Computed values

- Lu4MnS7 in Cm: r2SCAN effective mass of holes at 17° to the ab-plane normal 1.1 mₑ, effective mass of holes in the b direction 5.9 mₑ, hole band mass in a direction inclined at 17° to [100] 33 mₑ
- C12H18Br4 in Cc, small hole polaron: r2SCAN+rVV10 energy gain of the trapped state over the delocalized state 0.18 eV, energy level above the valence band maximum 0.43 eV, structural distortion energy ΔE_dist 0.25 eV
- SrZrP2 in R3m: r2SCAN color coordinate L* 63, a* coordinate in CIELAB color space 12, CIE b* 7, CIELAB chroma C* 14
- C50H60N4S2 in P-1, at 4 GPa: BEEF-vdW mean atomic volume 8.1 Å³/atom; vs observed: C50H60N4S2 (P-1) at ambient pressure: volume = 9.71 Å³/atom (293 K, diffraction)